Calculated properties

tetragonal Y4TaN5 (I4); r2SCAN meta-GGA; yttrium electric field gradient (Vzz) -3.68 ×10²¹ V/m²; EFG asymmetry parameter η at the Y site 0.87; tantalum electric field gradient (Vzz) 33.1 ×10²¹ V/m²; EFG asymmetry parameter η at the Ta site 0.00; magnitude of CQ(Ta) 2540 MHz; frequency of the uppermost Ta NQR line 544 MHz
Ba2Ir3Pt (Cm); r2SCAN meta-GGA; density ρ 14.07 g/cm^3; average distance from each atom to its closest neighbor 2.900 Å; lattice constant a 9.753 Å; b 5.482 Å; lattice constant c 9.787 Å; β (conventional cell) 109.3 degrees
triclinic NaSrP3O9 (P-1); r2SCAN meta-GGA; r2SCAN Eg w/o SOC 6.32 eV
1L-HfSe2/Cu(111); r²SCAN+rVV10; rigid work of separation 0.899 J/m^2; interlayer distance 2.416 Å; contact work function 4.946 eV; vacuum-level shift ΔE_vac upon sheet adsorption -0.182 eV
Ca5Ti2N6 (P-1); r2SCAN meta-GGA; Ti 3d electron count per atom (filled states) 2.3; titanium 3d band centre (filled states only, valence band top at zero) -1.93 eV; N 2p electron count per atom (filled states) 4.5; nitrogen 2p band centre (filled states only, valence band top at zero) -1.47 eV
amorphous In68Zn20Sn12 oxide; r²SCAN+rVV10 (remark: a learned potential made the glass); density ρ 6.684 g/cm^3; E 106.754 GPa; mean cation coordination number 5.409; average bond distance 2.123 Å; formation energy -1.736 eV per atom
CoNiW2P4 (P-3m1), at 3 GPa; LAK; DOS within ~0.2 eV of EF 0.297 states/eV per atom
monoclinic BaSb2O4 (C2/m); r²SCAN+rVV10; bulk modulus of elasticity 20.2 GPa
ZrMoGe (Pnma); r2SCAN meta-GGA; max. phonon frequency 297 cm⁻¹; arithmetic mean of the phonon frequencies 191 cm⁻¹; Debye temperature ΘD based on the mean phonon frequency ⟨ω⟩ 366 K; width of the widest forbidden frequency range between phonon bands 0 cm⁻¹; zero-point vibrational energy 35.5 meV/atom; gravimetric heat capacity at constant volume (298 K) 0.267 J/(g K)
C22H24N2NiO8 (P-1); r²SCAN+rVV10; magnetization 0.048 T
trigonal AlBN2 (P3m1), -0.75% isotropic strain within the (0001) plane; DFT-LDA; E_strained − E_unstrained 1.685 meV/atom; avg. in-plane stress (+ = tension) -4.578 GPa
orthorhombic La3Zn3Ge2 (Cmcm); r2SCAN meta-GGA; atomic volume 25 A^3/atom
rhombohedral Hg2SeTe (R3m), +4.5% isotropic strain within the (11-20) plane; HSE06 hybrid DFT; atomic volume 34 A^3/atom
rhombohedral SrNi3(CO3)4 (R32); r²SCAN+U and HSE06 (remark: signs depend on the cell's orientation); piezoelectric stress coefficient e11 0.48 C/m²; piezoelectric stress coefficient e14 -0.21 C/m²
TiPtNi2 (Cmcm); r2SCAN meta-GGA; atomic volume 13 A^3/atom
hexagonal CuFeSc2O5 (P6_3/mmc); r²SCAN+U; μ₀M (noncollinearity allowed) 0.00 T; net magnetic moment per magnetic atom with unconstrained spin directions 0.00 Bohr magnetons
monoclinic Cr4As3 (Cm), neutral As monovacancy (V_As), under As-rich growth conditions, 2a site at x = 0.64, y = 0, z = 0.48; r2SCAN meta-GGA; unrelaxed formation energy E_f 2.33 eV; total magnetic moment change ΔM 0.6 Bohr magnetons
monoclinic Ca2ZrTiO6 (P2_1/c); r2SCAN meta-GGA; r.m.s. amplitude of vibration of titanium parallel to the a axis at 298 K 0.064 Å; rms displacement of Ti along the b axis at 298 K 0.063 Å; rms vibrational amplitude of titanium in the c direction at 298 K 0.062 Å; r.m.s. amplitude of vibration of oxygen parallel to the a axis at 298 K 0.079 Å; rms displacement of O along the b axis at 298 K 0.080 Å; rms vibrational amplitude of oxygen in the c direction at 298 K 0.081 Å
orthorhombic AcSeCl (Pnma); r²SCAN+rVV10; electron band mass 0.51 m0
4H-SiC (P6_3mc), O-B pair (O_i–B_C); HSE06 hybrid DFT; transition level ε(+/2+) measured from the VBM 0.03 eV; transition level ε(+/2+) measured down from the CBM 3.11 eV; transition level ε(−/+) measured from the VBM 1.82 eV; transition level ε(−/+) measured down from the CBM 1.32 eV
rhombohedral Na4Er3TmSe8 (R-3m); r²SCAN+rVV10; atomic volume 25 A^3/atom
tetragonal ZrNb2Mn (P4/mmm), uniaxial ε_[110] = +4.5%, ε⊥ = 0; SevenNet-l3i5 (machine-learned potential); E_strained − E_unstrained 18.68 meV/atom; uniaxial stress (tension positive) 7.252 GPa
cubic SiTe2 (Pa-3), -1.6% [111] uniaxial strain; OFR2; atomic volume 25 A^3/atom
ZrNi2Si3 (I4/mmm); r2SCAN meta-GGA; negative of the reaction energy with solid Cu 0.19 eV per Cu atom; first-step mass gain due to Cu uptake 10.8 %
trigonal Zn2AuRe2SbO14 (P-31c); r²SCAN+rVV10; net magnetic moment μ 0.0 μB per atom
tetragonal C4H12Br2CuN20 (P4nc); r²SCAN+D3(BJ); C33 23.61 GPa; C44 1.89 GPa; Poisson's ratio (Hill) 0.369
monoclinic Zr2Ti4Cu3N3 (C2/c); r2SCAN meta-GGA; atomic volume 13 A^3/atom
tetragonal V5RhPt4 (P4/mmm); r2SCAN meta-GGA; DOS(EF) (with SOC) 0.63 per eV per atom; SOC-corrected cohesive energy 5.49 eV per atom
Cs2In2Cl5 (Imma); r²SCAN+rVV10; cesium electric field gradient (Vzz) 2.92 ×10²¹ V/m²; EFG asymmetry parameter η at the Cs site 0.67; magnitude of CQ(Cs) 0.242 MHz; frequency of the uppermost Cs NQR line 0.049 MHz
tetragonal PdAl2O4 (P4_2/mcm); r2SCAN meta-GGA; theoretical band gap Eg 1.5 eV
orthorhombic K2AgSb (Cmcm); r²SCAN+rVV10; atomic volume 33 A^3/atom; vs lab value: K2AgSb (C2221): volume 33.97 Å³/atom (diffraction)
MgCd2ZnTe4 (R3m); HSE06 hybrid DFT; atomic volume 33 A^3/atom